{"formula": "10^19.45 cm⁻³ In-doped Ge–25 at.% Si grown at a temperature of 900 °C", "xc": "VASP (PBEsol with hybrid band edges)", "remark": "in holes, at the solubility limit", "log10 of the doping limit in cm⁻³": 18.73}
{"formula": "rhombohedral Al2SnAs2Te", "sg": "R3m", "case": "without spin polarization", "xc": "r2SCAN", "formation energy per atom [eV atom⁻¹]": -0.37}
{"formula": "orthorhombic MgAg2 intermetallic", "sg": "Cmcm", "xc": "r2SCAN", "ρ [g/cc]": 7.53, "energy relative to competing phases [meV/atom]": 10, "cohesion energy [eV atom⁻¹]": 2.63, "electronic density of states at the Fermi level N(E_F) [per eV per atom]": 0.25}
{"formula": "tetragonal hafnium titanium nitride HfTi2N3", "sg": "I4/mmm", "xc": "PBEsol", "lowest optical phonon frequency at Γ (imaginary shown as negative) [cm-1]": 162.2, "phonon-limited basal-plane resistivity at 300 K [uOhm cm]": 19.61, "phonon-limited resistivity along the c axis at 300 K [uOhm cm]": 44.55, "λ_e-ph": 0.760, "electronic mean free path ℓ at 300 K [nm]": 3.625}
{"formula": "orthorhombic lead bismuth titanium oxide PbBi2TiO6", "sg": "Cmc2_1", "xc": "r2SCAN", "formation energy per atom [eV atom⁻¹]": -1.85}
{"formula": "monoclinic RhReAs2Te2", "sg": "P2_1", "xc": "r²SCAN+rVV10", "remark": "without LO-TO splitting", "highest optical phonon frequency at Γ [cm-1]": 307}
{"formula": "trigonal gallium germanium telluride (GaGeTe)", "sg": "P-3m1", "xc": "r²SCAN+rVV10", "atomic volume [Å³ per atom]": 29.6}
{"formula": "trigonal iron niobium iodide FeNbI6", "sg": "P-31m", "case": "j: 0.3, double counting: following, kelvin: 600", "xc": "PBEsol+DMFT at 600 K with J = 0.3 eV, paramagnetic", "DMFT bandgap E_g in the PM phase [eV]": 0.4, "largest long-time local moment (z component, paramagnetic DMFT) [Bohr magnetons]": 2.7, "highest DMFT-calculated instantaneous local moment along the quantization axis [Bohr magnetons]": 2.76}
{"formula": "cubic LiPt2 intermetallic", "sg": "Fd-3m", "xc": "r2SCAN", "ρ [g/cc]": 13.14, "energy relative to competing phases [meV/atom]": 74, "cohesion energy [eV atom⁻¹]": 4.78, "electronic density of states at the Fermi level N(E_F) [per eV per atom]": 0.35}
{"formula": "tetragonal hafnium titanium niobium nitride Hf2TiNbN4", "sg": "I-4m2", "xc": "PBEsol", "bulk modulus [GPa]": 295}
{"formula": "monoclinic BPH3F5", "sg": "Cm", "xc": "r²SCAN+D4", "net magnetic moment μ [Bohr magnetons per atom]": 0.00}
{"formula": "orthorhombic CdAlSbTe", "sg": "Pmm2", "xc": "r2SCAN", "atomic volume [Å³ per atom]": 32.1}
{"formula": "Ni4BeB4", "sg": "C2/m", "xc": "r2SCAN", "G [GPa]": 116.3, "Young's modulus [GPa]": 303}
{"formula": "TiTaNb2", "sg": "Fm-3m", "xc": "PET-MAD-S 1.6 (machine-learned potential)", "formation energy per atom [eV atom⁻¹]": 0.02}
{"formula": "tetragonal lithium yttrium scandium oxide Li2YScO4", "sg": "I-4m2", "xc": "r2SCAN", "ρ [g/cc]": 3.83, "energy relative to competing phases [meV/atom]": 24}
{"formula": "monoclinic strontium zinc tungstate (Sr2ZnWO6)", "sg": "P2_1/c", "xc": "r2SCAN", "G [GPa]": 61, "Young's modulus [GPa]": 161}
{"formula": "tetragonal LaPd2Pb intermetallic", "sg": "P4/mmm", "xc": "PET-OMAD-S (machine-learned potential)", "VRH shear modulus G [GPa]": 14.22, "E_Hill [GPa]": 40.40, "ω_max(Γ) of the simulation cell [cm-1]": 118.9, "Hill-averaged Poisson ratio": 0.421, "longitudinal acoustic velocity (polycrystalline average) [km/s]": 3.121, "shear sound speed (polycrystalline) [km/s]": 1.154}
{"formula": "Bi3SbS2Te4", "sg": "Cm", "case": "sheet, 1 layer", "xc": "r²SCAN+D3(BJ)", "cleaving energy [J/m²]": 0.32}
{"formula": "VRe2Al", "sg": "Fm-3m", "xc": "r2SCAN", "formation energy per atom [eV atom⁻¹]": -0.29}
{"formula": "A-type europia", "measured": "Eu2O3 (cubic, Ia-3): density 7.3 g/cm³ (theoretical density); Eu2O3 (monoclinic, C2/m): cohesive energy 5.69 eV per atom (atomization enthalpy at 298 K, thermochemical cycle)", "xc": "r2SCAN", "ρ [g/cc]": 8.15, "energy relative to competing phases [meV/atom]": 26, "cohesion energy [eV atom⁻¹]": 5.69}
{"formula": "cubic Ba2AuBi intermetallic", "sg": "Fm-3m", "xc": "r2SCAN", "net magnetic moment μ [Bohr magnetons per atom]": 0.00}
{"formula": "sphalerite (zinc sulphide)", "measured": "volume 19.78 Å³/atom (diffraction)", "xc": "PET-MAD-S 1.6 (machine-learned potential)", "atomic volume [Å³ per atom]": 19.6}
{"formula": "3C-silicon carbide", "sg": "F-43m", "case": "+5.4% shear, axes [001] and [110]", "measured": "unstrained SiC (β (3C), F-43m): thermal conductivity 490 W/(m K) (single crystal, 300 K)", "xc": "PET-OMAD-S (machine-learned potential)", "average κ_L at 300 K [W/m·K]": 453.4, "lattice thermal conductivity (κ_xx + κ_yy + κ_zz)/3 at 300 K with one isotope per element [W/m·K]": 528.3}
{"formula": "trigonal strontium magnesium nitride SrMg2N2", "sg": "P-3m1", "case": "[11-20] axis strained uniaxially by -1.6%", "xc": "PBEsol", "remark": "without LO-TO splitting", "highest optical phonon frequency at Γ [cm-1]": 490}